Simulation summary

Compound; Symmetry; Case; Method; Calculated band gap Eg [eV]; observed
InLi5S4; I222; -; TASK; 4.69; -
sphalerite SeZn; -; -; B3LYP; 2.63; band gap = 2.7 eV (bulk)
CN2Pb; Pnma; -; DFT-HSE06; 2.56; -
LiMo3Se3; Pmna; -; DFT-HSE06; 0.40; -
Se8Tl7; Fm-3m; -; DFT-r2SCAN; 0.00; -
U3O6F; P21/m; -; DFT-r2SCAN; 0.11; -
cubic antiperovskite CMgNi3; -; +1% biaxial strain parallel to (001); DFT-PBE; 0.00; unstrained CMgNi3 (Pm-3m): band gap = 0 eV (a metal, no gap)
Ca3S4Sn; R3m; -; r2SCAN+rVV10; 0.28; -
GaTeCl; P63mc; -; DFT-HSE06; 2.46; -
calcite BLuO3; R-3c; -; DFT-r2SCAN; 5.72; -
InCl; Fm-3m; -; DFT-HSE06; 1.92; -
Ca3GeN; Pm-3m; -; PW91; 0.00; -
RuBe; Pm-3m; -; DFT-PBE; 0.00; -
BeHgS2; R3m; -; GW (G₀W₀@PBE); 1.69; -
F10GeHg3Ti; P2_1; -; DFT-HSE06; 3.36; -
Al3As4LiZn; P6_3mc; -; HSE06+D3; 2.10; -